Simulation summary

compound	symmetry	system	theory	remark	result	expt.
ordered Sn0.125Si0.875C	R3m	+2% isotropic strain within the (0001) plane	PET-MAD-S 1.6 (machine-learned potential)	-	energy difference ΔE with respect to the unstrained lattice 13.79 meV atom⁻¹; ⟨σ∥⟩ (tension positive) 9.717 GPa	-
ordered In0.75Ga0.25N	Cm	free holes	HSE06 + SOC	-	maximum S²σ/τ at 300 K 12 ×10¹⁰ W/(m K² s); maximum S²σ/τ at 600 K 36 ×10¹⁰ W/(m K² s); maximum S²σ/τ at 900 K 59 ×10¹⁰ W/(m K² s)	-
BaPd3In2	P6/mmm	-	r2SCAN	-	volume-normalized absorption cross section of a small nanosphere in water (400–700 nm) 24 μm²/μm³; volume-normalized absorption cross section of a small nanosphere in water (700–1350 nm) 5.5 μm²/μm³	-
Li3Y2BiSe6	C2/m	-	r2SCAN	-	energy above the hull (EAH) 4 meV atom⁻¹; cohesive energy of the solid 4.11 eV/atom; calculated density 5.17 g/cm3; formation enthalpy with spin-orbit coupling -1.549 eV/atom	-
Na2PdH2F8	C2/m	-	r2SCAN	-	energy above the hull (EAH) 0.0 meV atom⁻¹; cohesive energy of the solid 3.46 eV/atom; calculated density 3.48 g/cm3	-
trigonal Ta2C(0001) on top of tetragonal Nb4O5(100), fit 2	-	-	r2SCAN+rVV10	-	ideal work of separation 3.92 J/m^2; shortest nearest-neighbour distance across the interface 2.04 Å; Φ(film) − Φ(substrate) 0.808 eV	-
ordered InSe0.75S0.25	P63mc	free holes	r2SCAN + SOC	The undoped crystal's own electrons and holes change the coefficient by 10 μV/K or more up to 10¹⁸ per cm³ at 900 K, and the second set's often at heavier doping and lower temperature too. Those values hang on the gap, and on giving electrons and holes the same relaxation time. r2SCAN usually makes a gap too narrow. HSE06 gives these bands a gap of 1.25 eV	S (300 K, doping 1e+18 cm⁻³) 459 uV/K; S (300 K, doping 1e+19 cm⁻³) 268 uV/K	-
Ca3Fe2N4	Imm2	-	r2SCAN and HSE06	-	square of the largest thickness-shear coupling factor k 8.3 %; max. e31,f (clamped film) 1.29 C/m2; maximum harvesting FOM (e31,f)²/(ε_0ε_r) 13.7 GPa	-
ZnIr2S4	Fd-3m	-	r2SCAN	-	ratio of bulk modulus to shear modulus 2.20; P-wave velocity VP 5.04 km s⁻¹; shear sound velocity 2.68 km s⁻¹; mean acoustic wave velocity 3.00 km s⁻¹; Debye temperature θD 341 K; amorphous limit of the lattice thermal conductivity 0.85 W m⁻¹ K⁻¹	-
AgCN	R3m	-	r2SCAN+rVV10	-	electron mass m* in the basal (ab) plane 1.0 m₀; electron effective mass along [001] 0.37 m₀	-
MgS	F-43m	temperature: 300, mass of: Mg, mass: 65.4	Boltzmann equation in r2SCAN, with Mg's mass set to 65.4	-	directionally averaged κL at 300 K from the r2SCAN phonon BTE with one element's mass altered 30.77 W m⁻¹ K⁻¹; phonon thermal conductivity κph in the highest-κ direction at 300 K, from the Boltzmann equation with r2SCAN and a modified mass for one element 30.77 W m⁻¹ K⁻¹; r2SCAN BTE phonon thermal conductivity κph in the direction of poorest heat conduction at 300 K, with one element assigned a different mass 30.77 W m⁻¹ K⁻¹; κL,max/κL,min at 300 K (r²SCAN, BTE, mass of one element modified) 1.00; r2SCAN BTE isotope-pure κph at T = 300 K, averaged over directions, with one element assigned a different mass 34.09 W m⁻¹ K⁻¹; mean phonon Γ/ω at 300 K (r2SCAN BTE, atomic mass of one species altered) 1.22 %	-
MgMoN2	P-6m2	-	r2SCAN	-	average volume per atom 10 Å3/atom	MgMoN2 (P63/mmc): volume 9.68 Å³/atom (298 K, diffraction)
Ca3Lu3Ir3PtGe2Si4	Cm	-	r2SCAN	-	formation energy per atom -1.0 eV/atom	-
Sr2MgAu4Sn3	P-4m2	-	r2SCAN	-	ρλ product along the least favorable axis 20.1 ×10⁻¹⁶ Ω m²	-
YCuSnSe2S	Cmcm	holes	HSE06 + SOC	-	maximum S²σ/τ at 300 K 15 ×10¹⁰ W/(m K² s); maximum S²σ/τ at 600 K 34 ×10¹⁰ W/(m K² s); maximum S²σ/τ at 900 K 49 ×10¹⁰ W/(m K² s)	-
Rb3SmP2S8	P21	-	r2SCAN+rVV10 and r2SCAN	-	C11 31.4 GPa; C12 10.1 GPa; C13 22.1 GPa; C22 55.3 GPa; C23 8.0 GPa; C33 32.4 GPa	-